With HSE06, we obtain for ordered Sn0.1Ge0.3Si0.6 (R3m, #160) a calculated direct band gap of 0.857 eV and a mh* (harmonic average over directions) of 0.197 m_e.
Calculations on La2PtGa3 (Imm2) with r2SCAN yield a heat of formation of -0.9 eV/atom.
With HSE06, we obtain for O_i in ZrO2 glass (averaged over sites) (remark: this method missed its lab check; a learned potential made the glass; only 1 of 6 sites gave a value) a vertical charge transition level above the VBM, charge -1 to 0 of -0.01 eV and a vertical transition level (-1 → 0), depth below the conduction band minimum of 5.27 eV.
With r2SCAN, we obtain for TmRu (Pm-3m, #221) a heat of formation of -0.5 eV/atom.
Calculations on Ga_Al in ordered Ga0.25Al0.75Sb (P-43m, #215) (growth conditions most conducive to defect formation) with r2SCAN+rVV10 with HSE06 band edges yield a formation energy in the 0 charge state with the Fermi level at the valence band maximum of -0.02 eV.
Calculations on Cd2Hf(CN2)N2 (P-3m1, #164) with r2SCAN yield a total magnetic moment per atom of 0.0 μB/atom.
With r2SCAN+rVV10, we obtain for La8Bi3AsTe4 (R-3m, #166) (remark: metallic, and in good metals electrons carry most of the heat) a B/G of 1.85, a longitudinal speed of sound of 3.77 km s⁻¹, a shear-wave speed cs of 2.11 km s⁻¹, an average elastic wave velocity vm of 2.35 km s⁻¹, a Debye temperature of 216 K and a κL,min of 0.42 W/(m·K).
Calculations on two-layer ScAgP2Se6 with r2SCAN+rVV10 yield a layer-breathing force constant per unit area (Kz) of 42.2 GPa/nm, a shear stiffness per unit area of 15.8 GPa/nm and a z_min(upper-layer nuclei) − z_max(lower-layer nuclei) of 3.223 Å.
With r2SCAN+U, we obtain for Sr3CoTi2O9 (P-3m1, #164) (remark: without LO-TO splitting) a highest optical phonon frequency at Γ of 825 cm⁻¹.
With EAM (force field), we obtain for TiW8 (I4/mmm, #139) a min. optical phonon freq. at Γ (imag. as negative) of 109.0 cm⁻¹.
With r2SCAN+U+rVV10, we obtain for BiCu3O2(SeO3)2I (Pmmn) an energy above hull (E_hull) of 0.0 meV/atom, a ρ of 5.96 g/cm^3 and a DFT+SOC formation energy of -0.915 eV/atom.
Calculations on Tl5BrF4 (C2/m, #12) with r2SCAN+rVV10 yield a calculated Eg (direct) of 2.24 eV and a calculated SOC-corrected band gap of 1.85 eV.
With r2SCAN with HSE06 band edges, we obtain for K_Ba in Ba2ZnSi2O7 (C2/c, #15) (remark: further charges may be stable) a zero-phonon transition energy for electron capture by the q = 0 defect of 4.67 eV, a relaxation energy for electron capture in charge state 0 of 1.05 eV, a mean energy of the phonons coupled to electron capture by a center of charge 0 of 68 meV, a lower-bound Huang-Rhys factor for capture of an electron by the defect with charge 0 of 15.6, a classical barrier for nonradiative electron capture in the 0 charge state of 3.10 eV and a free-to-bound emission peak (radiative electron capture, initial q = 0) of 3.61 eV.
With r2SCAN+U, we obtain for LiCeIn2Cl6 (C2/m, #12) a number of electrons in occupied 3p states per Cl atom of 5.5 and an occupied Cl 3p band center relative to the valence band maximum of -3.10 eV.
With r2SCAN, we obtain for ZrRhZnAl (F-43m, #216) a number of electrons in occupied 3p states per Al atom of 2.7 and an aluminum 3p band centre (filled states only, Fermi level at zero) of -3.10 eV.
Calculations on CdPt4PdSb (P4/mmm, #123) with PBEsol+DMFT yield a largest long-lived d-shell local moment in the paramagnetic state of 0.012 μ_B, a largest instantaneous d-shell magnetic moment of 0.647 μ_B and a quasiparticle mass enhancement of 1.005.
Calculations on silicon monoselenide (Cmc21, #36) with Boltzmann equation in r2SCAN+D4 yield an off-diagonal fraction κOD/κL at room temperature (BTE, r2SCAN) of 0.70 % and an average relative linewidth ⟨Γ/ω⟩ at room temperature from the r2SCAN phonon Boltzmann equation of 1.53 %.
Calculations on MgNi4Ga3 (R-3m, #166) with PBEsol yield a total magnetic moment per atom of 0.0 μB/atom.
With r2SCAN+rVV10, we obtain for amorphous Zn56Ga29Zr15 oxide (remark: a learned potential made the glass) a mass density of 5.447 g/cm^3, a Young's modulus of elasticity of 103.974 GPa, an average coordination number of the cations of 4.616, a bond length averaged over all bonds of 1.987 Å and a ΔEf of -2.098 eV/atom.
Calculations on Mg2IrIn (P63/mmc, #194) with r2SCAN yield an avg. Bader vol. (Mg) of 6.7 Å3, an avg. Bader vol. (Ir) of 39.4 Å3 and an avg. Bader vol. (In) of 23.9 Å3.
Experiment gives ZnIn2Te4 (I-4) a highest zone-centre phonon of 171 cm⁻¹ (far-infrared reflectivity). Calculations on zinc indium telluride (P-42m, #111) with PBEsol (remark: without LO-TO splitting) yield a highest optical phonon frequency at Γ of 179 cm⁻¹.
With r2SCAN, we obtain for Au9InBi2 (P-1, #2) a number of electrons in occupied 6s states per Bi atom of 1.9, a bismuth 6s band centre (filled states only, Fermi level at zero) of -11.02 eV, a number of electrons in occupied 6p states per Bi atom of 3.2 and a bismuth 6p band centre (filled states only, Fermi level at zero) of -3.61 eV.
Calculations on MgZr2Pt4Zn (R3m, #160) (R3m configuration, 50% heteroatomic pairs) with SevenNet-0 (machine-learned potential) yield a volume of 18 Å³/atom.
Calculations on CuC10O2N2H8S2 (P-1) with HSE06 yield a calculated bandgap of 2.8 eV.
With r2SCAN+rVV10, we obtain for Fr2Te5 (C2/m, #12) a hole eff. mass (b direction) of 0.29 m_e, a hole eff. mass (10° from ab-plane normal) of 0.51 m_e and a hole effective mass at 10° from the a axis of 1.1 m_e.
With r2SCAN+U, we obtain for MnCrAsO6 (P42nm) a magnetic Curie temperature of 72 K, a magnetic transition temperature (MFA) of 120 K, a paramagnetic Curie–Weiss temperature of -123 K and an energy span of the magnon dispersion of 31 meV.
Calculations on Mg2Hg8SeS9 (P1) with r2SCAN+rVV10 yield a bulk modulus B of 40 GPa.
Calculations on SnGe (F-43m) with r2SCAN yield a volume of 29 Å³/atom.
Calculations on Sr3P2O2S6 (P-3m1, #164) with r2SCAN yield a C11 of 49.3 GPa, a C12 of 30.0 GPa, a C13 of 25.7 GPa, a C33 of 111 GPa, a C44 of 12.5 GPa and a C14 of -3.8 GPa.
Calculations on LiWF5 (C2/c, #15) with HSE06 yield a calculated bandgap of 2.5 eV.
Calculations on Zn3TeS2 (I212121, #24) (+2% isotropic strain within the (001) plane) with r2SCAN (remark: without LO-TO splitting) yield a highest optical phonon frequency at Γ of 310 cm⁻¹.
Calculations on Re3OsN (P63mc, #186) with PBEsol yield a calculated bandgap of 0.0 eV.